| formula | space group | system | method | remark | result | experiment |
|---|---|---|---|---|---|---|
| KBiCu2Cl6 | R-3 | - | r²SCAN+rVV10 | - | CBM effective mass 0.87 m₀ | - |
| Ag2ZnSnTe3S | Cm | - | r²SCAN+SOC | The undoped crystal's own electrons and holes change the coefficient by 10 μV/K or more up to 10¹⁹ per cm³ at 300 K, up to 10²⁰ at 600 K and up to 10²⁰ at 900 K, and the second set's often at heavier doping and lower temperature too. Those values, of which some even have their sign reversed, hang on the gap, and on giving electrons and holes the same relaxation time. r2SCAN usually makes a gap too narrow. HSE06 gives these bands a gap of 0.39 eV | equilibrium electron-hole pair density of the undoped crystal at 300 K 1.3e+18 cm⁻³; equilibrium electron-hole pair density of the undoped crystal at 600 K 1e+19 cm⁻³; equilibrium electron-hole pair density of the undoped crystal at 900 K 3.4e+19 cm⁻³ | - |
| rhombohedral CsNa₂RhCl₆ | R3̄ | at 2 GPa | DFT-PBEsol | - | softest optical mode frequency at q = 0 (negative if unstable) 50.87 1/cm; average ε∞ 3.060; direction-averaged n(0) 1.749; birefringence Δn (ne − no) -0.066 | - |
| Cu8Si29Se11 | Pmm2 | - | DFT (r2SCAN) | - | net spin moment 0.00 μB/atom | - |
| LaGdO2Br2 | P4mm | - | r²SCAN+rVV10 | - | CBM effective mass 46.00 m₀ | - |
| KRbLaBiSe4 | P2/m | - | DFT-PBEsol | - | softest optical mode frequency at q = 0 (negative if unstable) 41.11 1/cm; average ε∞ 6.857; direction-averaged n(0) 2.619 | - |
| alpha-Mg₂GeO₄ | - | - | a hybrid's calculation of manganese's light (HSE06 ΔSCF on r²SCAN+U's structure, scaled to measurement) | - | Mn²⁺ emission energy 1.908 eV | - |
| monoclinic La₂Hf₂O₇ | C2/m | - | DFT-PBEsol | - | average ε∞ 3.765; direction-averaged n(0) 1.940 | - |
| orthorhombic Cu₃SbS₃ | P2₁2₁2₁ | - | HSE06+SOC | - | Seebeck coefficient Sa of the undoped material at 900 K -219 uV/K; intrinsic Seebeck coefficient along the b axis at 900 K -767 uV/K; intrinsic c-axis thermopower at 900 K -425 uV/K | - |
| cubic TiMnIrSn | F4̄3m | - | MACE-MPA-0 (machine-learned potential) | - | bulk modulus B 142 GPa | - |
| ScSb on Ge(001) | - | - | r²SCAN with HSE06 band edges | this method failed its lab check | n-type barrier height -0.09 eV; p-type barrier height 0.74 eV | - |
| monoclinic Pb₂NbO₂(SeO₃)₂Cl | P2₁ | N_{O} center, site 2a at 0.44 0.22 0.37 | r²SCAN with HSE06 band edges | further charges may be stable | no. of unpaired electrons for defect charge +3 0.00; no. of unpaired electrons for defect charge 0 1; no. of unpaired electrons for defect charge -1 0.00 | - |
| anti-Th3P4-type La₄Bi₃ | - | (110) slab, half a layer of La termination above Bi | r²SCAN+rVV10 | - | vertical relaxation of surface lanthanum (negative towards the centre of the slab) -0.34 angstrom | - |
| tetragonal Sr₂ZnMoO₆ | I4/m | V_{Sr} center, in the growth that favours it most | r²SCAN with HSE06 band edges | further charges may be stable | formation energy at the VBM for charge state +3 1.33 eV; formation energy at the VBM for charge state +2 2.21 eV; formation energy at the VBM for charge state +1 3.37 eV; formation energy at the VBM for charge state 0 4.37 eV; formation energy at the VBM for charge state -2 6.32 eV | - |
| hexagonal MnGe | P6/mmm | - | DFT (r2SCAN) | - | local magnetic moment on Mn 2.43 μB | MnGe (B20 cubic, P213): ordered moment 1.83 μB (for Mn, 10 K, neutron powder diffraction) |
| triclinic TlPdH₂Cl₈ | P1̄ | - | r²SCAN+rVV10 | - | distance to the convex hull 34 meV per atom; atomization energy per atom 2.54 eV/atom; theoretical density 3.60 g/cm³; DFT+SOC formation energy -0.703 eV/atom | - |
| orthorhombic Ca₂ScAlS₅ | Cmc2₁ | - | DFT (r2SCAN) | - | dimensionless Fröhlich coupling strength for electrons 1.95; electron polaron binding energy 75 meV; polaronic electron mass 0.94 m₀; valence-band Fröhlich constant 2.62; binding energy E_pol of a hole polaron 102 meV; hole polaron effective mass 2.3 m₀ | - |
| Ag(111)/MgCl₂(0001) stack | - | - | r²SCAN+rVV10 | this method failed a lab check: work of separation | interfacial work of separation 0.282 J/m^2 | - |
| tetragonal Be₂SnGeP₄ | I4̄ | - | DFT (r2SCAN) | - | cell volume per atom 18.7 A^3/atom | - |
| monoclinic RbK₃N₄F₂ | Cm | at 15 GPa | PET-MAD-S 1.6 (machine-learned potential) | doubtful: it relaxed to a cell whose proportions differ from the given one's by over 8% | cell volume per atom 14.2 A^3/atom | - |
| Li6MnFe2O6 | C2/m | - | r²SCAN+U | - | local magnetic moment on Mn -4.17 μB; local magnetic moment on Fe 3.41 μB | - |
| Ir(001) on YOF(0001) (rhombohedral oxyfluoride structure) | - | - | r²SCAN+rVV10 | - | interfacial spacing d 2.41 angstrom | - |
| triclinic Pd₂OF₂ | P1 | - | DFT (r2SCAN) | - | CBM effective mass 2.30 m₀ | - |
| Co3CuS8 | R-3 | - | PBEsol+DMFT | - | largest persistent d-electron local moment in the paramagnet 0.426 μB; largest instantaneous d-shell magnetic moment 1.418 μB | - |
| monoclinic MgZn₂Se₃ | Cc | hole self-trapping | DFT (r2SCAN) | no self-trapped carrier was found | self-trapping energy 0.00 eV | - |
| C4H8N10O8 | P-1 | - | r²SCAN+D3(BJ) | doubtful | CBM effective mass 4.40 m₀ | - |
| monoclinic Ca₂MnNi₂ | C2/m | - | DFT (r2SCAN) | - | net spin moment 0.00 μB/atom | - |
| orthorhombic CsK₄Cl₅ | Immm | - | r²SCAN+rVV10 | - | CBM effective mass 0.45 m₀ | - |
| monoclinic Tl₂BiP₂S₇ | C2/c | on the r2SCAN+rVV10 structure | HISS | - | calculated minimum direct band gap 3.16 eV | - |
| monoclinic In₂O₃ | C2/m | - | DFT (r2SCAN) | - | bandgap pressure coefficient αP 33.3 meV/GPa; calculated band gap volume deformation potential -4.94 eV; calculated logarithmic volume derivative of the minimum direct bandgap -5.40 eV; bulk modulus under hydrostatic loading 148 GPa | In2O3 (Ia-3): bulk modulus 184 GPa (powder, synchrotron XRD in diamond anvil cell at room temperature) |
| monoclinic PbVO₂(PO₄) | P2₁/c | - | DFT (r2SCAN) | - | phosphorus electric field gradient (Vzz) 2.05 ×10²¹ V/m²; asymmetry parameter η of the P EFG tensor 0.61 | - |
| cubic PdSnS | P2₁3 | - | DFT (r2SCAN) | - | bulk modulus B 104 GPa | - |